Simulation summary

compound & symmetry & case & observed & theory & remark & result \\
\hline
RbNaPuCl$_6$ & P$\bar{3}$1c, #163 & - & - & r²SCAN+U & - & magnitude of m$_s$(Pu) with SOC 3.68 μ_B; net spin moment μ$_S$ from a spin-orbit calculation 3.86 μB per formula unit \\
Zr$_3$NiRh$_2$Zn$_3$ & P$\bar{6}$2m, #189 & - & - & r²SCAN & - & ε$_2$^inter(3 eV) 14; ε$_2$^inter(5 eV) 7.7 \\
BaC$_6$ & P6$_3$/mmc, #194 & - & - & r²SCAN & - & mean atomic volume 12.2 Å³ per atom \\
La$_2$ZnTiO$_6$ & P2$_1$/c, #14 & Li-for-Zn substitution, in the growth regime where the defect forms most readily & - & r²SCAN with HSE06 band edges & - & formation energy (E$_F$ = E$_g$/2) -0.67 eV \\
Cu3TaS3Te & R3m & - & - & r²SCAN+D3(BJ) & doubtful: it includes the strain energy of another functional's geometry & ΔH$_f$ -0.63 eV atom⁻¹ \\
LuIrH$_3$ & Cmcm, #63 & - & - & r²SCAN & - & number of 5d electrons per lutetium atom in filled states 2.1; Lu 5d-band center vs. E$_F$ (occupied states) -4.67 eV; number of 4f electrons per lutetium atom in filled states 14; Lu 4f-band center vs. E$_F$ (occupied states) -5.47 eV; number of 5d electrons per iridium atom in filled states 8.0; Ir 5d-band center vs. E$_F$ (occupied states) -3.74 eV \\
RbY$_2$InSe$_4$ & P$\bar{6}$m2, #187 & - & - & r²SCAN+rVV10 & - & ΔE$_{hull}$ 20 meV atom⁻¹; E$_{coh}$ 4.64 eV atom⁻¹; mass density 4.95 g cm⁻³ \\
stannite Cu2ZnSiTe4 & I-42m & - & - & r²SCAN+rVV10 and r²SCAN & - & dimensionless Fröhlich coupling strength for electrons 0.119; electron polaron binding energy E$_p$ 3.1 meV; conduction-band polaron mass 0.21 m_0; hole Fröhlich coupling constant 0.156; h⁺ polaron binding energy 4.0 meV; polaron effective mass m$_p$* (holes) 0.35 m_0 \\
gamma-GeSe & P6$_3$mc, #186 & - & GeSe (Pnma): smallest direct gap = 1.15 eV (single crystal, room-temperature absorption) & HSE06 & - & calculated lowest direct bandgap 0.324 eV \\
BaMnGa$_2$Ge & P4/mmm, #123 & - & - & r²SCAN & - & small-sphere absorption in water over the 400–700 nm range 12 μm²/μm³; small-sphere absorption in water over the 700–1350 nm range 4.1 μm²/μm³ \\
LaNbO4 & Cmc21 & (110) surface, 7.6 Å film & - & LDA & - & E$_{vac}$ − E$_{VBM}$ 6.07 eV \\
CaBeOsO$_5$ & C2/c, #15 & - & - & r²SCAN & - & electric field gradient V$_{zz}$ at Ca 5.96 ×10²¹ V/m²; (V$_{xx}$ − V$_{yy}$)/V$_{zz}$ at the Ca site 0.40; Ca NQCC (absolute value) 5.88 MHz; highest-frequency Ca NQR line 1.24 MHz; electric field gradient V$_{zz}$ at Be 0.17 ×10²¹ V/m²; (V$_{xx}$ − V$_{yy}$)/V$_{zz}$ at the Be site 0.75 \\
Rb$_3$Sr$_2$PaSe$_6$ & C2/m, #12 & - & - & r²SCAN+rVV10 & - & mean atomic volume 32.9 Å³ per atom \\
Bi$_2$Te$_2$Se & P2$_1$/m, #11 & - & Bi2Te2Se (R-3m): formation enthalpy = -112 kJ/mol; Bi2Te2Se (kawazulite, R-3m): density = 8.08 g/cm³ (calculated from X-ray cell) & r²SCAN+rVV10 & - & ΔE$_{hull}$ 95 meV atom⁻¹; E$_{coh}$ 2.81 eV atom⁻¹; mass density 7.56 g cm⁻³; formation enthalpy with spin-orbit coupling -0.164 eV atom⁻¹ \\
amorphous W56N39Zr5 & - & - & - & r²SCAN & a learned potential made the glass & Kubo-Greenwood dc resistivity at T = 300 K 280 μΩ·cm \\
K$_3$H$_2$Cl & P$\bar{3}$m1, #164 & - & - & r²SCAN+SOC & - & valence-band spin splitting 0.00 meV; coefficient α of the SOC-induced valence-band spin splitting 0.00 eV Å; conduction-band spin splitting Δ$_c$ 0.00 meV; linear spin-splitting coefficient of the conduction band 0.00 eV Å \\
AgSH & Aem2 & - & - & r²SCAN+rVV10 & - & ΔE$_{hull}$ 24 meV atom⁻¹; E$_{coh}$ 2.98 eV atom⁻¹; mass density 4.30 g cm⁻³ \\
Gd$_3$ScO$_6$ & Ia$\bar{3}$, #206 & temperature: 300 & - & Boltzmann equation in PET-OMat, on a structure that the potential relaxed and DFT didn't & without scattering by spins & average phonon thermal conductivity at 300 K from Boltzmann transport with an ML potential 5.11 W/(m·K); κ$_L$ along the highest-κ$_L$ direction (BTE, MLIP, 300 K) 5.11 W/(m·K); lowest principal lattice thermal conductivity (LTC) at 300 K from a phonon BTE calculation with a machine learning potential (MLP) 5.11 W/(m·K); lattice thermal conductivity anisotropy ratio κ$_{max}$/κ$_{min}$ at 300 K (BTE, machine-learned potential) 1.00; direction-averaged LTC in the isotopically pure limit at 300 K (MLP-based phonon BTE) 5.13 W/(m·K); MLIP lattice thermal conductivity in the a direction at 300 K from the phonon BTE 5.11 W/(m·K) \\
CsMnBr$_3$ & P6$_3$/mmc, #194 & - & - & r²SCAN & - & bulk modulus B 15 GPa \\
Mg2Ir3Zn6 & C2/m & - & - & r²SCAN & - & real part of the dielectric function at 633 nm -0.24; imaginary part of the dielectric constant at a wavelength of 633 nm 14 \\
NiFe2(PO4)3 & R-3c & - & - & r²SCAN+U & - & electric field gradient V$_{zz}$ at Ni 0.12 ×10²¹ V/m²; (V$_{xx}$ − V$_{yy}$)/V$_{zz}$ at the Ni site 0.00; Ni NQCC (absolute value) 0.488 MHz; highest-frequency Ni NQR line 0.244 MHz; electric field gradient V$_{zz}$ at Fe 1.30 ×10²¹ V/m²; (V$_{xx}$ − V$_{yy}$)/V$_{zz}$ at the Fe site 0.00 \\
(NH$_4$)$_2$BeF$_4$ & Pnma, #62 & - & - & r²SCAN+rVV10 & - & ΔE$_{hull}$ 0.0 meV atom⁻¹; E$_{coh}$ 3.88 eV atom⁻¹; mass density 1.78 g cm⁻³ \\
ScHf$_3$Zr$_2$CuTe$_2$ & Pnma, #62 & - & - & r²SCAN+rVV10 & - & magnetic moment per atom 0.00 μB/atom \\
ZrIrSi$_2$ & Cmcm, #63 & - & - & r²SCAN & - & real part of the dielectric function at 633 nm 0.52; imaginary part of the dielectric constant at a wavelength of 633 nm 15 \\